{"compound": "CaInO(AsO4)", "space_group": "P21/c", "method": "r2SCAN+U+rVV10", "cell volume per atom [Å^3/atom]": 12.7}
{"compound": "Rh2AsO6", "space_group": "Pnnm", "method": "r2SCAN meta-GGA", "cell volume per atom [Å^3/atom]": 10.4}
{"compound": "Au4CuBi4", "space_group": "I-42m", "method": "PET-OMat-S (machine-learned potential)", "cell volume per atom [Å^3/atom]": 24.7}
{"compound": "La15MgIn4", "space_group": "P4/mmm", "method": "r2SCAN meta-GGA", "cell volume per atom [Å^3/atom]": 32.9}
{"compound": "Cu2ZnSn0.5Ge0.5S4", "space_group": "I-4", "system": "random substitutional alloy", "method": "r2SCAN meta-GGA", "cell volume per atom [Å^3/atom]": 19.2}
{"compound": "Ba2GaTaO6", "space_group": "Fm-3m", "method": "r2SCAN meta-GGA", "cell volume per atom [Å^3/atom]": 13.1}
{"compound": "zinc-blende SiGe", "space_group": "F-43m", "system": "+2.25% uniaxial strain along [110]", "method": "Tersoff (force field)", "cell volume per atom [Å^3/atom]": 21.5}
{"compound": "ordered CaGa2Sn0.5Ge0.5", "space_group": "Cmmm", "method": "GGA-PBEsol", "cell volume per atom [Å^3/atom]": 20.6}
{"compound": "PtS2Cl2", "space_group": "C2/m", "method": "HSE06+D3", "cell volume per atom [Å^3/atom]": 21.1}
{"compound": "Ca4BiTe2Br", "space_group": "I4/mmm", "method": "HSEsol", "cell volume per atom [Å^3/atom]": 31.3}
{"compound": "Co2ZrIn", "space_group": "P63/mmc", "method": "r2SCAN meta-GGA", "cell volume per atom [Å^3/atom]": 16.1}
{"compound": "Hf2ZrZnP", "space_group": "Cmc21", "method": "GGA-PBEsol", "cell volume per atom [Å^3/atom]": 18.7}
{"compound": "MnSnVO6", "space_group": "P21", "method": "r2SCAN+U+rVV10", "cell volume per atom [Å^3/atom]": 10.7}
{"compound": "Hf3Ti3MoW2Cu3", "space_group": "Imm2", "method": "r2SCAN meta-GGA", "cell volume per atom [Å^3/atom]": 16.2}
{"compound": "YNi2GeAs", "space_group": "Fmm2", "method": "PET-OMat-S (machine-learned potential)", "cell volume per atom [Å^3/atom]": 16.1}
{"compound": "sodium peroxide", "space_group": "P63/mmc", "measured": "NaO (P-62m): volume 12.48 Å³/atom (diffraction)", "method": "PBEsol+D3(BJ)", "cell volume per atom [Å^3/atom]": 11.8}
{"compound": "Sr3Al2As3P", "space_group": "C2", "method": "HSE06 hybrid DFT", "cell volume per atom [Å^3/atom]": 26.4}
{"compound": "Sc2TaRh9", "space_group": "P4/mmm", "method": "r2SCAN meta-GGA", "cell volume per atom [Å^3/atom]": 14.7}
{"compound": "Cs2CaO2", "space_group": "P-3m1", "method": "PET-OMat-S+D3(BJ) (machine-learned potential)", "cell volume per atom [Å^3/atom]": 23.5}
{"compound": "C5H5BrN2", "space_group": "P21/c", "measured": "volume 11.37 Å³/atom (173 K, diffraction)", "method": "r2SCAN+rVV10", "cell volume per atom [Å^3/atom]": 10.8}
{"compound": "TiCu3Au4", "space_group": "Pmma", "method": "r2SCAN meta-GGA", "cell volume per atom [Å^3/atom]": 15.1}
{"compound": "SrAl2SnO6", "space_group": "P-3m1", "method": "HSE06+D3", "cell volume per atom [Å^3/atom]": 11.9}
{"compound": "ordered Mg0.5Zn0.5S0.75Se0.25", "space_group": "Pm", "system": "-1.6% uniaxial strain along [010]", "method": "PBEsol+D3(BJ)", "cell volume per atom [Å^3/atom]": 20.9}
{"compound": "RbInTe2", "space_group": "I4/mcm", "method": "HSE06 hybrid DFT", "cell volume per atom [Å^3/atom]": 37.8}